Calculated properties

compound, space group, case, experimental value, theory, remark, result
bcc potassium, -, uniaxial strain ε = -1% along [110], -, PBE, -, density of states within about 0.2 eV of the Fermi energy 0.741 states/eV per atom; mean Fermi velocity ⟨vF⟩ 8.333 10⁵ m/s
rhombohedral ordered Ga₀.₅Al₀.₅Sb, "R3m, rhombohedral", start: r²SCAN, -, GW (G0W0 from r2SCAN), -, calculated band gap Eg 1.2 eV
alpha-tantalum hemicarbide, "P3̄m1, trigonal", 9 GPa, -, LDA, without LO-TO splitting, top zone-centre optical mode 700 cm^-1
tetragonal LaRhGe₃, "I4mm, tetragonal", -, -, r²SCAN, -, calculated density 7.69 g/cm³; signed distance to the hull of all other phases (positive above) -55 meV/atom; E_coh 5.00 eV/atom; Fermi-level density of states 0.32 per eV per atom
tetragonal CrFeNi₂, "I4/mmm, tetragonal", "j: 0.7, double counting: fixed, kelvin: 600", -, PBEsol+DMFT at 600 K with J = 0.7 eV and a fixed double counting, -, magnetic-ion PDOS normalized to the total DOS at the poorer DMFT gap edge (0 when the gap is absent or determined by a wide band) 0.0 %
orthorhombic NaNi₂O₄, "Imma, orthorhombic", -, -, r2SCAN+U, -, calculated band gap Eg 0.3 eV
orthorhombic LuHgSeI, "Cmcm, orthorhombic", -, -, r2SCAN+D4, or more, maximum directional electron effective mass 50 m₀; maximum eigenvalue of the hole effective-mass tensor 50 m₀
rock-salt LuS, Fm-3m, -, a = 5.323 Å (diffraction), PBEsol, -, calculated density 9.205 g/cm³; average nearest-neighbour interatomic distance 2.653 Å; lattice parameter a 5.306 Å; mean bond length between the Lu site and its 6 nearest neighbours 2.653 Å